DFT results

rock-salt YS (Fm-3m) by PBEsol (remark: without LO-TO splitting) → highest optical phonon frequency at Γ 299 cm⁻¹
SiCO4 (C222_1) by PBEsol (remark: without LO-TO splitting) → highest optical phonon frequency at Γ 1207 cm⁻¹
Al3As2Sb (P2/m) by PET-MAD-S 1.6 (machine-learned potential) (remark: without LO-TO splitting) → highest optical phonon frequency at Γ 310 cm⁻¹
matlockite-type SrFCl (P4/nmm) by PET-OMAD-S (machine-learned potential) (remark: without LO-TO splitting) → highest optical phonon frequency at Γ 305 cm⁻¹
rock-salt barium sulfide (Fm-3m) by PBEsol (remark: without LO-TO splitting) → highest optical phonon frequency at Γ 147 cm⁻¹ [measured: highest zone-centre phonon = 150 cm⁻¹ (infrared reflection TO mode)]
InBP2 (P3m1) by PBEsol (remark: without LO-TO splitting) → highest optical phonon frequency at Γ 699 cm⁻¹
LaAcI2Br4 (Pm) by r²SCAN+rVV10 (remark: without LO-TO splitting) → highest optical phonon frequency at Γ 150 cm⁻¹
Tl2Se3Cl2 (C2) by r²SCAN+rVV10 (remark: without LO-TO splitting) → highest optical phonon frequency at Γ 254 cm⁻¹
rock-salt potassium bromide (Fm-3m) by PBE (remark: without LO-TO splitting) → highest optical phonon frequency at Γ 101 cm⁻¹ [measured: KBr (Fm-3m): highest zone-centre phonon = 115 cm⁻¹ (film, far-infrared transmission)]
Na3VO4 (R3c) by r2SCAN (remark: without LO-TO splitting) → highest optical phonon frequency at Γ 852 cm⁻¹
L12 ScGa3 (Pm-3m), -0.75% biaxial strain in the (111) plane by r2SCAN (remark: without LO-TO splitting) → highest optical phonon frequency at Γ 263 cm⁻¹
α-GeTe (R3m) by r2SCAN (remark: without LO-TO splitting) → highest optical phonon frequency at Γ 156 cm⁻¹ [measured: highest zone-centre phonon = 122 cm⁻¹ (rhombohedral, A1 mode, Raman)]
CdZnSSe (Pmc21), +2.4% uniaxial strain along [010] by PBEsol (remark: without LO-TO splitting) → highest optical phonon frequency at Γ 279 cm⁻¹
D022 titanium trialuminide, uniaxially strained by +1.6% along [001], zero transverse strain by EAM (force field) (remark: doubtful: it relaxed to a cell whose proportions differ from the given one's by over 8%; without LO-TO splitting) → highest optical phonon frequency at Γ 368 cm⁻¹
Sc5AlN6 (P31m), same cell size and shape as Ga5AlN6 by PBE (remark: without LO-TO splitting) → highest optical phonon frequency at Γ 798 cm⁻¹
ordered Mg0.5Hg0.5Se (P3m1) by PBE (remark: without LO-TO splitting) → highest optical phonon frequency at Γ 255 cm⁻¹